Computed values

TiCu2Al (P63/mmc); DFT (PBEsol); V/N 14 Å3/atom; vs experiment: TiCu2Al (Fm-3m): volume 13.66 Å³/atom (diffraction)
TiMn2Rh (P4/mmm); r2SCAN meta-GGA; V/N 14 Å3/atom
Ba2In2Sn2P (C2/m); r2SCAN meta-GGA; V/N 32 Å3/atom
Ni2Si0.5Fe0.5O4 (Fd-3m), disordered solid solution; r2SCAN+U; V/N 10 Å3/atom
tetragonal ZrO2 (P4/nbm); DFT (PBEsol); V/N 11 Å3/atom; vs experiment: ZrO2 (P21/c): volume 11.72 Å³/atom (diffraction)
cubic Al5Se8 (F-43m); r2SCAN meta-GGA; V/N 22 Å3/atom
orthorhombic SnVF5 (Immm), FM ordering; r2SCAN meta-GGA; V/N 16 Å3/atom
B3 CaTe; HSE06 hybrid DFT; V/N 45 Å3/atom; vs experiment: CaTe (Fm-3m): volume 31.93 Å³/atom (diffraction)
rhombohedral CoNi (R-3m); r2SCAN meta-GGA; V/N 11 Å3/atom
B19 VPt, uniaxial [100] strain of +2.4%; MACE-MPA-0 (machine-learned potential); V/N 14 Å3/atom; vs experiment: unstrained VPt (P4/mmm): volume 14.08 Å³/atom (diffraction)
triclinic TeSe3O (P1), (010)-plane biaxial strain: -2%; DFT (PBEsol); V/N 23 Å3/atom
Rb2PbTe2 (Ibam), +1.5% biaxial strain in the (001) plane; DFT (PBEsol); V/N 46 Å3/atom
monoclinic Pb7O4(BO3)Br3 (C2/c); HSE06+D3; V/N 21 Å3/atom; vs experiment: volume 21.17 Å³/atom (293 K, diffraction)
HfAu9 (C2/m); r2SCAN meta-GGA; V/N 18 Å3/atom
tetragonal SrSnO3 (I4/mcm); r2SCAN meta-GGA; V/N 13 Å3/atom; vs experiment: SrSnO3 (Pnma): volume 13.13 Å³/atom (diffraction)
Sc6FeCu5 (Immm); r2SCAN meta-GGA; V/N 17 Å3/atom